DFT results

Within r2SCAN, Pd2HgIn (space group Fm-3m) is found to have a rigidity modulus of 22 GPa and an E-modulus of 62 GPa.

Within r2SCAN, InBiSe (space group R-3m, no. 166) is found to have a D_calc of 6.50 g cm⁻³, a cohesive energy per atom of 2.82 eV atom⁻¹ and a N(EF) of 0.06 per eV per atom.

Cs2AgTaS4 (space group Fddd) was studied in HSEsol, where its calculated direct gap Eg^dir equals 3.35 eV, its calculated fundamental gap including spin–orbit effects equals 3.14 eV, its D_calc equals 4.50 g cm⁻³ and its formation energy ΔEcp relative to the most competing phases equals 17 meV atom⁻¹.

Within PBEsol, ordered Sn0.5Ge0.25Si0.25 (space group P-4m2, no. 115) is found to have a Hill-averaged shear modulus GH of 32.88 GPa, an E_Hill of 82.46 GPa, an elastic stiffness c11 of 103.3 GPa, an elastic stiffness c12 of 25.00 GPa, an elastic stiffness c13 of 39.74 GPa and an elastic stiffness c33 of 87.15 GPa.

Cu4MgSi (space group F-43m, no. 216) was studied in r2SCAN, where its D_calc equals 6.50 g cm⁻³, its cohesive energy per atom equals 3.67 eV atom⁻¹ and its N(EF) equals 0.15 per eV per atom.

CrTeO3F3 (space group R3, no. 146) was studied in r2SCAN+U (remark: the magnetic order is undecided), where its site magnetic moment (max.) equals 2.34 Bohr magnetons, its magnetic polarization J equals 0.00 T and its E(lowest non-FM order) − E(FM) equals -0.3 meV per magnetic atom.

Within r2SCAN, ZrLuCN (space group P4/mmm, no. 123) is found to have a volume of 13.1 Å^3/atom.

Within r2SCAN, NaCl-type scandium monoarsenide is found to have an intrinsic resistivity at 300 K of 18.0 μΩ cm. In the lab, it shows a resistivity of 219 μΩ cm (powder, 300 K, four-lead).

ZrN (zirconium(III) nitride) (space group Fm-3m, no. 225) (on the lattice of TiN) was studied in r2SCAN (remark: without LO-TO splitting), where its highest optical phonon frequency at Γ equals 727 cm-1.

MnSO4 (manganous sulfate) (space group Cmcm, no. 63) was studied in r2SCAN+U, where its net spin moment equals 0.00 μ_B/atom.

Pb2BaAs2 (space group R-3m, no. 166) was studied in rev-vdW-DF2, where its net spin moment equals 0.00 μ_B/atom.

Within r2SCAN+D3(BJ), a freestanding sheet of hexagonal gallium monotelluride (2 layers) is found to have a cleaving energy of 0.25 J/m².

Within PBEsol, the t-hafnium(IV) oxide (100) surface (5.3 Å film) is found to have a mean nearest-neighbor separation of 2.064 Å, a slab thickness d between the centres of the outermost atoms of 3.694 Å and a shortest interatomic distance of 2.026 Å.

portlandite calcium dihydroxide was studied in r2SCAN+rVV10, where its D_calc equals 2.34 g cm⁻³, its formation energy ΔEcp relative to the most competing phases equals -40 meV atom⁻¹ and its cohesive energy per atom equals 4.57 eV atom⁻¹. Experiment gives it a density of 2240 kg/m³ (hexagonal, 298 K) and a cohesive energy of 2097.9 kJ/mol, or 4.3487 eV per atom (298 K, standard enthalpy of atomisation).

BaSr4 (space group R-3m) was studied in PBEsol, where its cell parameter a equals 4.221 Å and its lattice constant c equals 51.73 Å.

Hf3CN2 (space group P-3m1) was studied in PET-MAD-S 1.6 (machine-learned potential), where its Hill-averaged shear modulus GH equals 149.9 GPa, its E_Hill equals 366.0 GPa, its elastic stiffness c11 equals 411.0 GPa, its elastic stiffness c12 equals 108.9 GPa, its elastic stiffness c13 equals 137.9 GPa and its elastic stiffness c33 equals 371.9 GPa.

Within LDA, fluorite-type strontium dichloride (+2% biaxial strain in the (001) plane) is found to have a lowest optical phonon frequency at Γ (imaginary shown as negative) of 149.6 cm-1.

MnCdSSe (space group Cm, no. 8) was studied in LDA (remark: doubtful: it includes the strain energy of another functional's geometry), where its formation enthalpy equals -0.50 eV atom⁻¹.

Within PBEsol+DMFT at 600 K, CrBO3 (space group R-3c) (double counting: following, kelvin: 600) is found to have a spectral weight on magnetic ions normalised to the total at the poorer edge of the DMFT energy gap, assigned 0 if there is no gap or a broad band sets it of 78 % and a DMFT average long-lived local moment per Cr atom of 3.0 Bohr magnetons.

Within G0W0@r2SCAN, LiNiO2 (lithium nickel dioxide) (space group P2_1/c, no. 14) (start: r²SCAN) is found to have a splitting between majority- and minority-spin conduction band minima in r²SCAN-based G0W0 of 0.00 eV and a spin splitting ΔE_VBM (G₀W₀/r²SCAN) of 0.00 eV.

Nd2TeS2 (space group P-3m1) was studied in PBE, where its D_calc equals 5.45 g cm⁻³ and its formation energy ΔEcp relative to the most competing phases equals -15 meV atom⁻¹.

Within r2SCAN, vacancy-ordered double perovskite Rb2ZrCl6 (space group Fm-3m) (on the lattice of Rb2TiCl6) (remark: doubtful) is found to have an effective mass of electrons of 1.67 mₑ.

NaBrO4 (space group I4_1/a, no. 88) was studied in r2SCAN, where its D_calc equals 3.44 g cm⁻³, its formation energy ΔEcp relative to the most competing phases equals 293 meV atom⁻¹ and its cohesive energy per atom equals 2.62 eV atom⁻¹.

dilithium tungstate-IV was studied in r2SCAN, where its volume equals 10.0 Å^3/atom. As measured, it has a volume of 10.36 Å³/atom (diffraction).